| Formula | Symmetry | System | Functional | Remark | Result | experimental value |
|---|---|---|---|---|---|---|
| C$_{14}$H$_{18}$CdO$_{12}$S$_2$ | P$\bar{1}$, no. 2 | conduction-band electrons | HSE06 + SOC | - | Seebeck coefficient S at T = 600 K and doping concentration 1e+18 cm⁻³ -694 μV K⁻¹; Seebeck coefficient S at T = 600 K and doping concentration 1e+19 cm⁻³ -496 μV K⁻¹; Seebeck coefficient S at T = 600 K and doping concentration 1e+20 cm⁻³ -297 μV K⁻¹; Seebeck coefficient S at T = 600 K and doping concentration 1e+21 cm⁻³ -99 μV K⁻¹ | - |
| Al$_5$As$_2$PSe$_3$ | Pmm2, no. 25 | - | DFT-r2SCAN | signs depend on the cell's orientation | nonlinear optical coefficient d$_{32}$ 17.7 pm/V; nonlinear optical coefficient d$_{31}$ -15.9 pm/V; nonlinear optical coefficient d$_{33}$ -4.63 pm/V | - |
| lithium niobate-type TiMgO$_3$ | - | - | N12 | - | volume 10 Å³/atom | TiMgO3 (R-3): volume = 10.26 Å³/atom (diffraction) |
| LaScZn4 | P6/mmm | - | DFT-r2SCAN | - | ε$_1$ at 633 nm -4.0; ε$_2$ at 633 nm 13 | - |
| Co$_7$Fe$_3$ | C2/m, no. 12 | (101) surface | DFT-r2SCAN | - | surface energy 2.5 J m-2 | - |
| Cd3Hg3Se2Te4 | Cm | -1.2% uniaxial strain along [010] | PET-MAD-S 1.6 (machine-learned potential) | - | lowest Γ-point phonon frequency excluding acoustic modes (imaginary reported as negative) 18.89 1/cm | - |
| TiSnP$_2$O$_8$ | P2$_1$/m, no. 11 | at 600 K | DFT-r2SCAN | - | median heat-carrier MFP 5.5 nm; median group velocity v$_g$ of the heat carriers 2.4 km/s; median phonon lifetime (heat-carrying modes) 2.0 ps | - |
| Al$_3$Ni$_9$C | P4/mmm, no. 123 | - | DFT-r2SCAN | - | Im ε$_{inter}$ at ħω = 0.5 eV 54; Im ε$_{inter}$ at ħω = 0.75 eV 77; Im ε$_{inter}$ at ħω = 1 eV 67; Im ε$_{inter}$ at ħω = 1.25 eV 53; Im ε$_{inter}$ at ħω = 1.5 eV 35; Im ε$_{inter}$ at ħω = 2 eV 15 | - |